Task: estimate the DFT-r2SCAN result for CoNi₂AgN (P4/mmm, tetragonal).
Answer: magnitude of C_Q(N) 0.525 MHz and highest-frequency N NQR line 0.394 MHz

Task: estimate the DFT-r2SCAN result for Cd₂BeO₃ (Cmc2₁, orthorhombic).
Answer: average self-force constant of Cd 150 N/m, average self-force constant of Be 221 N/m and average self-force constant of O 196 N/m

Task: estimate the r2SCAN+U result for SnV2(P2O7)2 (P1).
Answer: valence band effective density of states N_v at room temperature 2.1e+20 per cm³, separation of the two highest valence bands in the VBM spin channel 0.11 eV and separation of the valence-band edges of the two spin channels 1.45 eV

Task: estimate the DFT-r2SCAN result for CaRuSb (P4/nmm, tetragonal) (remark: metallic, and in good metals electrons carry most of the heat).
Answer: K/μ 1.83, longitudinal speed of sound 4.48 km s⁻¹, shear sound velocity 2.52 km s⁻¹, v_m 2.81 km s⁻¹, θ_D 294 K and lower limit of lattice thermal conductivity 0.66 W/m·K

Task: estimate the r2SCAN+rVV10 result for TiN (001) on a β-YF3-type YF₃ (111) substrate.
Answer: interfacial separation 1.97 Å

Q: What does DFT-r2SCAN give for Ba₅Sc₆O₁₄ (Cmc2₁, orthorhombic) (remark: signs depend on the cell's orientation)?
A: The r42^ion is 1.67 pm/V, the r13^ion is -0.94 pm/V, the r51^ion is -0.40 pm/V, the r23^ion is 0.40 pm/V and the r33^ion is -0.43 pm/V.

Q: What does DFT-r2SCAN give for Ti₂Ta₃B₆ (Cmmm, orthorhombic)?
A: The Ti 3d electron count per atom (filled states) is 2.9, the centroid of the occupied Ti 3d PDOS (E_F = 0) is -2.28 eV, the Ta 5d electron count per atom (filled states) is 3.9, the centroid of the occupied Ta 5d PDOS (E_F = 0) is -3.35 eV, the B 2p electron count per atom (filled states) is 2.6 and the centroid of the occupied B 2p PDOS (E_F = 0) is -4.74 eV.

Q: What does r2SCAN+rVV10 give for Pm-3m VRh3(100) on Cmcm Gd3NbO7(010) (remark: this method failed a lab check: work of separation)?
A: The work of separation (WoS) is 1.61 J m-2.

Task: estimate the DFT-r2SCAN result for Rb₂AgCl₂F₂ (I4/mmm, tetragonal).
Answer: formation energy from the elements -1.94 eV per atom

Task: estimate the DFT-r2SCAN result for MnP-type PdSi (Pnma, orthorhombic) (at 3 GPa).
Answer: atomic volume 14.5 Å^3/atom
As measured, PdSi (Pnma) at ambient pressure has a volume of 14.51 Å³/atom (diffraction).

Q: What does r2SCAN+U give for WP₃O₉ (Cc, monoclinic) (at 300 K)?
A: The κ_L along b is 0.96 W/m·K and the c-axis phonon thermal conductivity k_ph is 1.1 W/m·K.

Q: What does DFT-r2SCAN give for LaVGe3 (P63/mmc)?
A: The average La Bader charge is 1.52 e, the average V Bader charge is 0.88 e and the average Ge Bader charge is -0.80 e.

Task: estimate the DFT-r2SCAN result for PdZn2 (C2/c).
Answer: imaginary part of the interband dielectric function at 0.5 eV 30, imaginary part of the interband dielectric function at 0.75 eV 23, imaginary part of the interband dielectric function at 1 eV 22, imaginary part of the interband dielectric function at 1.25 eV 22, imaginary part of the interband dielectric function at 1.5 eV 23 and imaginary part of the interband dielectric function at 2 eV 18

Q: What does r2SCAN+rVV10 give for Tl2CdGeS4 (I-42m)?
A: The modulus of rigidity is 14.3 GPa, the Young modulus is 37.9 GPa, the ν is 0.32, the theoretical density is 6.14 g/cm^3, the bulk modulus is 35.0 GPa and the universal anisotropy is 1.4.

Task: estimate the DFT-r2SCAN result for MgZr(PO₄)₂·4H₂O (P1̄, triclinic).
Answer: hole effective mass along a* 3.3 m0 and hole mass 11° off the c-axis 46 m0

Task: estimate the r2SCAN+rVV10 result for SrLaPd (Cmcm, orthorhombic).
Answer: energy width ΔE of the hyperbolic window 0.00 eV and average interband dielectric loss factor ε″ over the 800–2500 nm band 25